Calculated properties

r²SCAN+rVV10 predicts that C16H12Cl2O4 [P-1] has a volume per atom of 10.5 A^3/atom.
SevenNet-l3i5 (machine-learned potential) predicts that PbO2 [I41/amd] has a volume per atom of 16.8 A^3/atom. When PbO2 (P42/mnm) is measured, the volume is 13.87 Å³/atom (diffraction).
r²SCAN+U gives Mo2Ba3O8 [C2] a volume per atom of 16.9 A^3/atom.
PET-OMat-S (machine-learned potential) predicts that GaZnNO [Pmc2_1] has a volume per atom of 12.1 A^3/atom.
r²SCAN predicts that Ti3CN [P3_112] has a volume per atom of 11.7 A^3/atom.
r²SCAN+rVV10 predicts that Sr2GeTeSe5 [Cmc21] has a volume per atom of 27.8 A^3/atom.
r²SCAN predicts that Rh4HfMgSc2 [R-3m] has a volume per atom of 16.3 A^3/atom.
r²SCAN+rVV10+SOC gives Bi2Pb3S6 [R-3m] a volume per atom of 26.0 A^3/atom. Measurements on Bi2Pb3S6 (Cmcm) find a volume of 25.89 Å³/atom (diffraction).
GGA-PBEsol predicts that MgCaS2 [P4/mmm] (+3.6% biaxial strain in the (001) plane) has a volume per atom of 21.2 A^3/atom.
PET-OMAD-S (machine-learned potential) predicts that W4Nb5 [I4/mmm] has a volume per atom of 16.7 A^3/atom.
r²SCAN+rVV10 predicts that BiCa4Te2I [I4/mmm] has a volume per atom of 32.9 A^3/atom.
r²SCAN+U gives MnBa2TeO6 [Fm-3m] a volume per atom of 13.9 A^3/atom. As measured, it has a volume of 13.91 Å³/atom (diffraction).
r²SCAN predicts that Ni4RbSb2 [R-3m] has a volume per atom of 19.8 A^3/atom.
r²SCAN+rVV10 gives Pb2KI5 [I4/mcm] a volume per atom of 37.9 A^3/atom.
MACE-MPA-0 (machine-learned potential) gives Co3KCs2Se6 [C2/m] (-1.2% biaxial strain in the (100) plane) a volume per atom of 22.9 A^3/atom.
GGA-PBEsol predicts that Au2BaP4 [Fddd] (+2% biaxial strain in the (010) plane) has a volume per atom of 22.2 A^3/atom. Experiment gives unstrained Au2BaP4 (Fddd) a volume of 22.54 Å³/atom (293 K, diffraction).
r²SCAN+D3(BJ) predicts that C3H5N3O4 [Cc] (at 1.5 GPa) has a volume per atom of 8.5 A^3/atom. In the lab, C3H5N3O4 (Cc) at ambient pressure shows a volume of 9.47 Å³/atom (173 K, diffraction).
r²SCAN gives Al4Mn5CdAs4Se6 [R3m] a volume per atom of 24.3 A^3/atom.
r²SCAN predicts that Ni3Mo4Sc2C3 [C2/c] has a volume per atom of 12.9 A^3/atom.
r²SCAN+rVV10 gives VInSbF6 [P3] (-1% biaxial strain in the (0001) plane) a volume per atom of 16.2 A^3/atom.
AFQMC gives zincblende MgTe a volume per atom of 33.4 A^3/atom. In experiments on MgTe (P63mc), the volume is 32.42 Å³/atom (diffraction).
r²SCAN gives FeHf5Sb2 [I4/mcm] a volume per atom of 20.5 A^3/atom.
r²SCAN+rVV10 gives Ba3Sb2P [P-62m] a volume per atom of 39.2 A^3/atom.
r²SCAN predicts that InMn2Ag2S6 [C2/m] has a volume per atom of 19.3 A^3/atom.